{"compound": "MnIrRhSn", "space_group": "Pmmm", "system": "on the lattice of MnCoIrSn", "method": "WC", "net moment [μB/atom]": 1.02}
{"compound": "CaY2ZnAl2Hf2O12", "space_group": "I-42d", "method": "r2SCAN+U ΔSCF, scaled to measurement", "estimated energy of Ce³⁺'s lowest 4f-5d absorption [eV]": 3.12}
{"compound": "ScPo", "space_group": "P63/mmc", "system": "(20-21) surface", "method": "DFT (r2SCAN)", "surface energy [J/m2]": 0.60}
{"compound": "Y₂Ni₄InSi₃", "space_group": "P-4m2", "method": "DFT (r2SCAN)", "states at the Fermi level per eV per atom of its element (Y 4d)": 0.60, "states at the Fermi level per eV per atom of its element (Ni 3d)": 0.54, "states at the Fermi level per eV per atom of its element (In 5s)": 0.036, "states at the Fermi level per eV per atom of its element (In 5p)": 0.29, "states at the Fermi level per eV per atom of its element (Si 3p)": 0.34}
{"compound": "CuCr₂S₄", "space_group": "Pnma", "method": "DFT (r2SCAN)", "states at the Fermi level per eV per atom of its element (Cu 3d)": 0.77, "states at the Fermi level per eV per atom of its element (Cr 3d)": 0.35, "states at the Fermi level per eV per atom of its element (S 3p)": 0.51}
{"compound": "Sc₅MgAg₃", "space_group": "P6₃/mcm", "method": "DFT (r2SCAN)", "electrons per atom (filled shells, Sc 3d)": 1.9, "band centre from the Fermi level (filled shells, Sc 3d) [eV]": -1.23, "electrons per atom (filled shells, Ag 4d)": 9.7, "band centre from the Fermi level (filled shells, Ag 4d) [eV]": -5.25}
{"compound": "Pb₄SnS₂Se₃ (0 1 0)", "space_group": "Cm", "system": "6.4 Å film", "method": "DFT (r2SCAN)", "mean distance to the nearest neighbour [Å]": 2.685, "distance between the film's outermost nuclei [Å]": 4.279, "shortest distance between two atoms [Å]": 2.401}
{"compound": "ordered Sr₀.₅Ca₀.₅S", "space_group": "P4/mmm", "system": "+3% biaxial strain in the (001) plane", "method": "hybrid DFT (HSE06)", "computed band gap [eV]": 3.46}
{"compound": "CaInGaO4", "space_group": "Pnma", "method": "a hybrid's calculation of manganese's light (HSE06 ΔSCF on r2SCAN+U's structure, scaled to measurement)", "energy of Mn²⁺'s emission [eV]": 2.25}
{"compound": "PtAu3Bi6", "space_group": "P21/c", "method": "r2SCAN+rVV10", "volume [Å³/atom]": 26.0}
{"compound": "FeOCl", "space_group": "Pmmn", "method": "rVV10", "spin moment of Fe [μB]": 3.33}
{"compound": "Rb₃Cu₂InF₉", "space_group": "C2/m", "method": "DFT (r2SCAN)", "volume [Å³/atom]": 15.2}
{"compound": "β-CuCNS", "space_group": "P6₃mc", "system": "+1% biaxial strain in the (10-10) plane", "method": "DFT (r2SCAN)", "computed band gap [eV]": 2.16, "measured": "unstrained CuCNS (P63mc): band gap 3.6 eV"}
{"compound": "IrCo₄Ni₃", "space_group": "P3m1", "method": "DFT (r2SCAN)", "bulk modulus [GPa]": 226}
{"compound": "Sc₃Rh₄", "space_group": "R-3", "method": "DFT (r2SCAN)", "mean Bader charge (Sc) [e]": 1.57, "mean Bader charge (Rh) [e]": -1.18}
{"compound": "CuInZrSe3", "space_group": "Cmcm", "system": "N on Se's site, site 8f at 0 0.37 0.05", "method": "r2SCAN with HSE06 band edges", "transition level above valence band (0/-1) [eV]": 0.00, "transition level below conduction band (0/-1) [eV]": 0.79}
{"compound": "BeCdGe₂As₄", "space_group": "I-4", "method": "ensemble Monte Carlo (on r2SCAN's valleys corrected by HSE06)", "fall of the electrons' velocity between the field of its maximum and twice that field [%]": 13, "maximum drift velocity of electrons [10⁷ cm/s]": 0.994, "field at which electrons reach 90% of their maximum velocity [kV/cm]": 12, "electron mobility along the field by Monte Carlo [cm²/(V s)]": 1400, "mean energy of electrons at 100 kV/cm [eV]": 0.422, "mean velocity of electrons over their first 50 nm at 100 kV/cm [10⁷ cm/s]": 1.77}
{"compound": "Fe2VGa", "space_group": "Fm-3m", "method": "DFT (r2SCAN)", "permittivity at 633 nm (ε1)": 8.6, "permittivity at 633 nm (ε2)": 21}
{"compound": "Sc₂AgZn₃", "space_group": "Fmmm", "method": "DFT (r2SCAN)", "shear modulus [GPa]": 47.9, "Young's modulus [GPa]": 121, "Poisson ratio": 0.27, "density [g/cm³]": 6.19, "hydrostatic bulk modulus [GPa]": 83.9, "universal anisotropy index": 0.40}
{"compound": "MgP2", "space_group": "Pna21", "method": "DFT (r2SCAN)", "mean Bader charge (Mg) [e]": 1.61, "mean Bader charge (P) [e]": -0.80}
{"compound": "CsSiS₃", "space_group": "P-1", "method": "DFT (r2SCAN)", "mean electron mass [m_e]": 0.94}
{"compound": "Bi₂MgO₆(100) covered by Hf(10-10)", "method": "r2SCAN+rVV10", "shortest distance across [Å]": 1.92, "interface dipole [eV]": -2.59}
{"compound": "Li2GaRhO4", "space_group": "P2/m", "system": "on the lattice of Li2InRhO4", "method": "N12", "computed band gap [eV]": 1.40}
{"compound": "WB₂(0001) covered by Sn(100), fit 2", "method": "r2SCAN+rVV10", "work of separation [J/m²]": 3.26, "shortest distance across [Å]": 2.79, "contact potential [eV]": -0.768}